Simulation summary

Formula & Space group & Case & Theory & Remark & Result & expt. \\
\hline
ZrIBr & P6̄m2 & temperature: 300 & r2SCAN+rVV10 & - & τ_4ph⁻¹/τ_tot⁻¹ for heat-carrying modes (r2SCAN-BTE, T = 300 K) 4 %; mean free path above which phonons carry half of the heat at room temperature (Boltzmann transport, r²SCAN) 65.2 nm & - \\
NiScSi & Pnma & - & r2SCAN+rVV10, from the optical spectrum & - & intraband plasma frequency 3.40 eV & - \\
LiAsF₆ & R3̄ & - & SCAN & - & calculated smallest direct gap 6.494 eV & - \\
Au₂PdHf & Pmmn & element: Au & PBEsol, harmonic & - & softest optical mode frequency at q = 0 in GGA-PBEsol (negative if unstable) 63 cm-1; highest Γ-point phonon frequency without LO-TO splitting (PBEsol) 176 cm-1; lowest cell-doubling zone-boundary phonon frequency from PBEsol (imaginary frequencies given as negative) 46 cm-1; PBEsol frequency of the most unstable phonon mode (negative, or 0 if no mode is unstable) 0 cm-1; highest phonon frequency calculated with PBEsol 176 cm-1; centroid of the PBEsol phonon density of states 114 cm-1 & - \\
Lu & P63/mmc & - & PBEsol & - & D(E) averaged from about 0.2 eV below to about 0.2 eV above E_F 1.645 states/eV per atom; average electron speed at the Fermi level 3.031 10⁵ m/s & - \\
CdLaAsO & P4/nmm & - & r²SCAN & - & mass density 6.83 g/cc; formation energy with respect to competing phases -83 meV/atom; cohesive energy 4.70 eV/atom & - \\
CrGe₂O₆ & Cmmm & - & r2SCAN+U & the magnetic order is undecided & max. atomic moment 1.95 μ_B; μ_0M 0.28 T; absolute value of the spin polarization at E_F 100 %; min(E_non-FM) − E_FM 0.0 meV per magnetic atom & - \\
Cu3Au-type PdCu₃ & - & - & PET-OMAD-S (machine-learned potential) & - & polycrystalline transverse sound velocity 2.348 km s⁻¹; Debye temperature Θ_D from the average sound velocity 341.2 K & PdCu3 (Fm-3m): Debye temperature 323 K (calorimetric, disordered) \\
MgHo₃C & Pm3̄m & - & PBEsol, fully quasi-harmonic & - & fully quasi-harmonic average linear thermal expansivity at room temperature using the PBEsol functional 8.1 ×10⁻⁶ K⁻¹ & - \\
Al₃BO₆ & Pmn2₁ & - & HSE06 & - & formation energy per atom -2.95 eV/atom & - \\
elpasolite InNaCs₂F₆ & - & - & r2SCAN+rVV10 & - & mean atomic volume 17.1 Å3/atom & volume 17.65 Å³/atom (diffraction) \\
Fe₂LiF₆ & P4₂nm & - & r2SCAN+U fit to orders, Monte Carlo & - & T_N (fit to magnetic configurations) 97 K & Néel temperature 105 K (by neutron diffraction, on a powder) \\
Zn₃Pt₂Ba & P6/mmm & - & r²SCAN & - & mass density 10.24 g/cc; formation energy with respect to competing phases 31 meV/atom; cohesive energy 3.57 eV/atom; N(E_F) 0.33 per eV per atom & - \\
CsHTe·H2O & P1 & - & HSE06 & - & calculated band gap 3.65 eV & - \\
ThCaAs₂S₂ & Pm & - & PBE & - & formation energy per atom -1.48 eV/atom & - \\
Rb2AuI & P4/mmm & - & r²SCAN & - & mass density 5.24 g/cc; cohesive energy 2.53 eV/atom & - \\
WMoC & P3m1 & on the lattice of HfMoC & PBEsol & - & room-temperature resistivity 21.3 μΩ-cm & - \\
BaAc2P2 & P4/nmm & - & r²SCAN & - & mean atomic volume 38.7 Å3/atom & - \\
ZnCu₂GeO₄ & C222 & - & HSE06 & - & calculated band gap 2.03 eV & - \\
AlSb & P4/mmm & in the GaSb lattice & rVV10 & - & calculated band gap 0.00 eV & unstrained AlSb (phase not stated): band gap 1.6 eV (indirect, conduction minimum near X) \\
CuSrSi & P6̄m2 & wavelength: 555, thickness: 10 & PBEsol & - & a* (+ red, − green) -8; CIELAB yellow-blue coordinate b* 23; CIELAB chroma 24; fraction of incident solar radiation absorbed by a flat surface 39 %; hyperbolic bandwidth 0.36 eV & - \\
SnTiBa₂O₆ & Pmm2 & ε = +1.6% along [001], all other strain components zero & PET-OMAD-S (machine-learned potential) & - & strain energy 2.000 meV/atom; uniaxial stress (+ tensile, − compressive) 2.899 GPa & - \\
Ba₂NH & R3̄m & under biaxial strain of +1% in the (0001) plane & PBEsol & - & second-order elastic constant C33 51.51 GPa; second-order elastic constant C44 19.77 GPa; strain energy 1.069 meV/atom; ⟨σ_∥⟩ (tension positive) 0.830 GPa; Voigt-Reuss-Hill Poisson ratio ν_VRH 0.250; longitudinal sound speed in the polycrystalline material 3.513 km s⁻¹ & - \\
MgSiO₃ & Pbca & - & r²SCAN & - & formation energy per atom -3.07 eV/atom & formation enthalpy -1550 kJ/mol (enstatite, 298 K) \\
Sn₂MnO₆ & P4₂/mnm & - & PBE & - & formation energy per atom -1.58 eV/atom & - \\
Al₆Ni₃Si & Fmm2 & - & r²SCAN & - & mass density 4.33 g/cc; formation energy with respect to competing phases 30 meV/atom; cohesive energy 4.47 eV/atom; N(E_F) 0.20 per eV per atom & - \\
Zr₂CS MAX phase & P6₃/mmc & - & r²SCAN & - & mass density 6.06 g/cc; cohesive energy 7.04 eV/atom; N(E_F) 0.18 per eV per atom & density 6.2 g/cm³ (theoretical density from lattice parameters) \\
KMnSb & P4/nmm & - & r2SCAN+rVV10 & - & mass density 4.13 g/cc; formation energy with respect to competing phases -165 meV/atom; cohesive energy 2.94 eV/atom & - \\
Ru₆YLaSi₄ & Pmmm & under biaxial strain of -3% in the (010) plane & PBEsol & - & longest Si bond length in the first coordination shell 2.397 Å; strain along the (010) plane normal 2.834 % & - \\
ThSbTe & Immm & wavelength: 1064, thickness: 10 & PBE & - & smallest eigenvalue of the plasma frequency tensor 0.44 eV; width of the transparency window above the lowest plasmon 0.00 eV; R at 1064 nm 49 %; localised surface plasmon Q factor (−ε_1/ε_2) for 1064 nm light 0.00; lightness in CIE L*a*b* colour space 73; a* (+ red, − green) -3 & - \\
BPO₄ & Cc & - & PBE0 & - & magnetization M 0.00 μB/atom & - \\
zircon-type CrCaO₄ & - & - & the Bethe-Salpeter equation (on r2SCAN's bands) & - & lowest singlet exciton binding energy from the Bethe–Salpeter equation 2.035 eV; splitting between the lowest singlet and the lowest bright exciton 528 meV; energy spacing from the lowest singlet exciton (S_1) to the first nondark one 528 meV; total oscillator strength f_tot of the first bright exciton 0.27 per nm³; first bright exciton's oscillator strength in its most strongly absorbed polarisation 0.8 per nm³; singlet–triplet energy gap ΔE_ST 432.2 meV & - \\